Simulation summary

B1 Cu1 Pd3 Sr1 (space group P6/mmm), In_Pd defect, 1 out of 18 / DFT (PBEsol) / substitution energy 1.37 eV
Co2 P4 Sr1 (space group I4/mmm) / DFT (r2SCAN) / plasma frequency ω_p 4.02 eV / RMS Fermi velocity 4.77 ×10⁵ m/s / resistivity–mean free path product (ρλ) 15.3 ×10⁻¹⁶ Ω m² / lowest Drude plasma frequency 3.79 eV / maximum plasma energy ħω_p 4.13 eV / ρ_0λ along the best axis 14.7 ×10⁻¹⁶ Ω m²
vacancy-ordered double perovskite rubidium hexaiodoplatinate / GW (G0W0 from r2SCAN) / calculated bandgap energy 1.72 eV; vs experiment: band gap 1.33 eV (powder)
NbPtAl2 (space group P4/mmm), +0.75% uniaxial strain along [001] / HISS / V/N 15.4 A^3/atom
As3 Na5 Si1 (space group P2_1/c) / strained cells' levels (r2SCAN, without spin-orbit coupling) / DP constant for holes 1.4 eV
Ba4 Hg3 In1 (space group I4/mmm) / DFT (r2SCAN) / Fermi-level DOS including spin-orbit effects 0.71 per eV per atom
antifluorite magnesium silicide, electrons / PBEsol on HSE06 bands (remark: The power factor isn't converged with the carriers' mesh of wavevectors) / phonon cutoff energy 43 meV
Mn1 O3 Rb3 (space group P2_1/c), temperature: 300 K / r2SCAN+U / lattice thermal conductivity along the a axis within a single 100 nm grain 0.85 W/(m·K) / intragranular κ_lat along the b axis (grain size 100 nm) 0.73 W/(m·K) / grain-interior phonon thermal conductivity parallel to c at 100 nm grain size 1.0 W/(m·K)
lead hexaferrite (space group P6_3/mmc), cell and ions relaxed in r2SCAN+U / HISS / calculated bandgap energy 3.66 eV; vs experiment: band gap 2.3 eV
Sc4V23HgGe24 (space group C2) / DFT (r2SCAN) / maximum local magnetic moment 1.07 μ_B / μ_0M_s 0.01 T / modulus of the electron spin polarization P(E_F) 2 %
Fe1 Hf1 Si2 Zr1 (space group C2/m) / DFT (r2SCAN) / ⟨V_Bader⟩(Hf) 15.5 Å^3 / ⟨V_Bader⟩(Zr) 13.8 Å^3 / ⟨V_Bader⟩(Fe) 13.7 Å^3 / ⟨V_Bader⟩(Si) 18.5 Å^3
ordered Ge0.5Si0.5 (space group C2/m) / DFT (r2SCAN) / modulus of rigidity (G) 55.5 GPa / Young modulus 135 GPa / Poisson's ratio 0.22 / calculated density 3.82 g/cm3 / K 79.9 GPa / universal elastic anisotropy (A_U) 0.19
Ag1 Cl6 Cu1 In1 (space group C2) / DFT (r2SCAN) / hole mass along an axis tilted 15° from [10−1] 0.67 m0 / hole effective mass along the b axis 1.7 m0 / hole mass along an axis tilted 13° from [101] 4.0 m0
hafnium tetrachloride (space group P2/c) / r2SCAN+rVV10 / slope of E_g versus pressure -177 meV/GPa / calculated dE_g/d ln V 2.35 eV / calculated V(∂E_g^dir/∂V) 2.19 eV / K 13.3 GPa
Mo1 O8 Rb1 W2 (space group P-3m1) / r2SCAN+U shifted to the HSE06 gap / refractive index at 589 nm (E ⊥ c) 2.04 / n_c(589 nm) 2.01
C2 S1 Sn1 Zr4 (space group P-6m2) / DFT (r2SCAN) / modulus of rigidity (G) 99.1 GPa / Young modulus 244 GPa / Poisson's ratio 0.23 / calculated density 6.67 g/cm3 / K 150 GPa / universal elastic anisotropy (A_U) 0.05